hcp Sc (P63/mmc): theory against experiment

Transverse speed of sound. Calculations give 2.826 km/s with PET-OMAD-S (machine-learned potential), 3.058 km/s with r²SCAN, 3.32 km/s with PBE+D3, 3.36 km/s with SCAN, 3.301 km/s with PBEsol, 3.34 km/s with revPBE+D3, 3.43 km/s with PET-MAD-S 1.6 (machine-learned potential), 3.33 km/s with LDA, 3.31 km/s with revTPSS, 3.16 km/s with RPBE, 3.14 km/s with BEEF-vdW, 3.237 km/s with PBE, 3.15 km/s with revPBE and 3.19 km/s with BLYP. Experiment gives 3.07 km/s.

Bulk modulus. Calculations give 55.71 GPa with r²SCAN, 58 GPa with r2SCAN+rVV10, 61.9 GPa with LDA, 60.6 GPa with PBE0, 58 GPa with r2SCAN+D4, 54.5 GPa with PBE, 57.5 GPa with revPBE+D3, 57.43 GPa with PBEsol, 47.99 GPa with PET-MAD-S 1.6 (machine-learned potential), 55.3 GPa with PBEsol, Reuss's bound at 300 K, on the crystal relaxed again in that, 57.3 GPa with vdW-DF3-opt2, 59.6 GPa with HSE06, 51.1 GPa with RPBE and 55.3 GPa with r2SCAN, Reuss's bound at 300 K. In the lab it is 58.4 GPa (hcp, 298 K).

C12. Calculations give 37 GPa with vdW-DF2, 35.4 GPa with BEEF-vdW, 37.8 GPa with PBE, 39.04 GPa with PBEsol, 46.4 GPa with HSE06, 39.9 GPa with rVV10, 40.6 GPa with LDA, 31.7 GPa with revPBE, 44.3 GPa with r2SCAN+rVV10, 43.83 GPa with r²SCAN, 44.9 GPa with PBE0, 38.9 GPa with vdW-DF3-opt2, 38.7 GPa with optB88-vdW and 40.5 GPa with revTPSS. In the lab it is 45.7 GPa (hcp, single crystal, 298 K).

Highest zone-center phonon (calculated without LO-TO splitting). Calculations give 232.5 cm⁻¹ with LDA, 186.2 cm⁻¹ with PET-MAD-S 1.6 (machine-learned potential), 226 cm⁻¹ with PET-OMat-S (machine-learned potential), 235.4 cm⁻¹ with PBEsol, 224 cm⁻¹ with MACE-MPA-0 (machine-learned potential), 190 cm⁻¹ with PET-OMAD-S (machine-learned potential), 227.6 cm⁻¹ with PBE, 226.4 cm⁻¹ with PW91, 216.2 cm⁻¹ with vdW-DF2, 172.7 cm⁻¹ with SevenNet-0 (machine-learned potential), 236.2 cm⁻¹ with r²SCAN and 231.8 cm⁻¹ with WC. Experiment gives 230.5 cm⁻¹ (inelastic neutron scattering).

Young's modulus. Calculations give 92.2 GPa with LDA, 100 GPa with HSE06, 111 GPa with HSE06+D3, 77 GPa with vdW-DF2, 94.5 GPa with r2SCAN+D3, 64.49 GPa with PET-OMAD-S (machine-learned potential), 86.01 GPa with PBEsol, 79.77 GPa with PBE, 106 GPa with PBE0, 85.1 GPa with AM05, 111 GPa with r2SCAN0, 68.72 GPa with MACE-MPA-0 (machine-learned potential), 74.66 GPa with r²SCAN and 84.3 GPa with optB86b-vdW. In the lab it is 74.4 GPa (CRC handbook value), 75.5 GPa (hcp) and 74 GPa.

Band gap. Calculations give 0.00 eV with vdW-DF-C09, 0.00 eV with BLYP, 0.00 eV with MS2, 0.00 eV with optB86b-vdW, 0.00 eV with LDA, 0.00 eV with rSCAN, 0.00 eV with RPBE, 0.00 eV with HSE06, 0.00 eV with revPBE, 0.00 eV with optB88-vdW, 0.00 eV with r²SCAN, 0.00 eV with vdW-DF2, 0.00 eV with PBEsol and 0.00 eV with PBE. In the lab it is 0 eV (a metal, no gap).